DFT results

Compound	Symmetry	Case	Method	Result	observed
Ca$_{3}$Ag$_{2}$Zn$_{7}$	R-3m	-	r²SCAN	elastic constant (C11) 103 GPa; elastic constant (C12) 46.7 GPa; elastic constant (C13) 36.0 GPa; elastic constant (C33) 132 GPa; elastic constant (C44) 25.2 GPa; elastic constant (C14) 1.2 GPa	-
spinel Mg$_{2}$GeO$_{4}$	-	-3% [001] uniaxial strain	PBEsol	lowest optical phonon at the zone centre (negative if imaginary) 192.3 cm⁻¹	-
Ca$_{3}$Cu$_{2}$Sn$_{3}$	Cmcm	-	r²SCAN	formation energy -0.55 eV/atom	-
Nd2S3	Pnma	-	HSE06+D3	volume 22.7 Å³/atom	-
EuZnGe	P6$_{3}$/mmc	-	r²SCAN	field gradient Vzz (Eu) -0.38 ×10²¹ V/m²; field gradient's asymmetry (Eu) 0.00; quadrupole coupling size (Eu) 8.25 MHz; highest NQR line (Eu) 2.48 MHz; field gradient Vzz (Zn) 8.36 ×10²¹ V/m²; field gradient's asymmetry (Zn) 0.00	-
GaS	Pnnm	+2% uniaxial strain along [100]	r²SCAN+D4	volume 22.3 Å³/atom	unstrained GaS (P63/mmc): volume 21.57 Å³/atom (diffraction)
MgHfZn$_{2}$	Pmm2	-	r²SCAN	volume 18.0 Å³/atom	-
TaP$_{4}$S$_{5}$Cl$_{5}$	P-1	-	r²SCAN+rVV10 shifted to the HSE06 gap	refractive index at long wavelengths 2.24; electronic permittivity 5.02; refractive index at 589 nm 2.36; birefringence at long wavelengths 0.176; birefringence at 589 nm 0.213; Abbe number 12	-